First-principles data

Formula & Space group & Method & Remark & Result & experiment \\
\hline
ZnS & P6$_3$mc & r²SCAN & without LO-TO splitting & highest Γ-point phonon frequency 342 cm⁻¹ & ZnS (F-43m): highest zone-centre phonon = 278 cm⁻¹ (at 16 K, by Raman scattering) \\
C$_8$H$_{18}$N$_2$S & P-1 & r2SCAN+rVV10 & - & E$_{form}$ -0.10 eV atom⁻¹ & - \\
BiRhSb & P2$_1$/c & r²SCAN & - & small-sphere absorption in water over the 400–700 nm range 9.9 μm²/μm³; small-sphere absorption in water over the 700–1350 nm range 3.9 μm²/μm³ & - \\
RuRhCuGe & F-43m & r²SCAN & - & mean atomic volume 13.0 Å³/atom & - \\